Compound & Symmetry & Case & Theory & Remark & Result & experiment \\
\hline
B₈Co₃Fe₅ & Cm & - & PBEsol+DMFT & - & electronic specific heat coefficient 133.66 mJ/(mol K²) & - \\
MgIrSn4 & I4/mcm & - & r²SCAN & - & ΔE_hull 88 meV/atom; cohesive energy 3.79 eV atom⁻¹; density of states at the Fermi energy 0.45 per eV per atom; bare electronic specific heat coefficient γ 6.42 mJ/(mol K²); ρ 8.56 g/cc; DFT+SOC formation energy -0.134 eV atom⁻¹ & - \\
Cr₂Na₂Te₆V & C2/m & - & r2SCAN+rVV10 & - & ΔE_hull 53 meV/atom; cohesive energy 3.35 eV atom⁻¹; density of states at the Fermi energy 0.27 per eV per atom; bare electronic specific heat coefficient γ 6.9 mJ/(mol K²); ρ 5.34 g/cc; DFT+SOC formation energy -0.642 eV atom⁻¹ & - \\
AgCoCu₄Sn₂ & Pmm2 & +2% biaxial strain in the (010) plane & PBEsol+DMFT & - & electronic specific heat coefficient 30.536 mJ/(mol K²) & - \\
AsAuCaSr & F4̄3m & - & r²SCAN & - & softest optical mode frequency at q = 0 (negative if unstable) 66.55 cm-1; orientation-averaged linear thermal expansion coefficient αL(300 K) 18.74 ppm/K; average Grüneisen parameter at 300 K 1.817; heat capacity at 300 K under constant pressure 100.36 J/(mol K); S_298.15 182.24 J/(mol K) & - \\
SrZn₅ & Pnma & - & r2SCAN, harmonic & - & r2SCAN first phonon gap ω_top/ω_bottom (no gap = 1) 1; zero-point energy (r2SCAN) 24.0 meV/atom; r2SCAN vibrational entropy at 298 K 235.8 J/(mol K) & - \\
L12 Co₃Ta & Pm3̄m & +1.5% uniaxial strain along [111] & PBEsol+DMFT & - & electronic specific heat coefficient 11.668 mJ/(mol K²) & - \\
Ca4PtO6 & R-3c & - & r2SCAN, harmonic, at constant volume & - & harmonic heat capacity CV at 298 K (r2SCAN) 222 J/(mol K) & - \\
orthorhombic strontium molybdate(IV) (SrMoO3) & - & +1.5% uniaxial strain along [001], other dimensions held & PBEsol+DMFT & - & electronic specific heat coefficient 6.280 mJ/(mol K²) & SrMoO3 (Imma): Sommerfeld coefficient 7.9 mJ/(mol K²) (roughly, from the heat capacity, on single crystals) \\
InO₂Ti₄Zn & P6̄m2 & +2.4% biaxial strain in the (10-10) plane, other dimensions held & PBEsol+DMFT & - & electronic specific heat coefficient 21.936 mJ/(mol K²) & - \\
Ga₂Ti₂Zr & P4/mbm & - & r²SCAN & - & ΔE_hull 81 meV/atom; cohesive energy 4.64 eV atom⁻¹; density of states at the Fermi energy 0.78 per eV per atom; bare electronic specific heat coefficient γ 9.20 mJ/(mol K²); ρ 6.21 g/cc & - \\
Zn2ZrO4 & Pc & - & PET-MAD, harmonic, at constant volume, on a structure that the potential relaxed and DFT didn't & - & harmonic vibrational heat capacity at T = 298 K using a machine-learning force field (MLFF) 135.8 J/(mol K) & - \\
amorphous Zr55Zn40Co5 & - & - & r²SCAN & a learned potential made the glass & S_vib at T = 300 K 4.53 k_B per atom; zero-point energy 26.2 meV/atom & - \\
Te₃Tl₅ & I4/mcm & - & r2SCAN+rVV10 & - & ΔE_hull 0.0 meV/atom; cohesive energy 2.75 eV atom⁻¹; density of states at the Fermi energy 0.31 per eV per atom; bare electronic specific heat coefficient γ 5.76 mJ/(mol K²); ρ 9.20 g/cc; DFT+SOC formation energy -0.282 eV atom⁻¹ & density 9.29 g/cm³ (Cr5B3 type, X-ray density, X-ray diffraction), formation enthalpy -215 kJ/mol, or -0.278 eV/atom (experimental value quoted from earlier work) \\
Al₃Hf₄Ti & Fmmm & - & PBEsol+DMFT & - & electronic specific heat coefficient 27.664 mJ/(mol K²) & - \\
Zn2GaAl2 & C2/m & - & r²SCAN & - & ΔE_hull 105 meV/atom; cohesive energy 2.49 eV atom⁻¹; density of states at the Fermi energy 0.35 per eV per atom; bare electronic specific heat coefficient γ 4.20 mJ/(mol K²); ρ 5.18 g/cc & - \\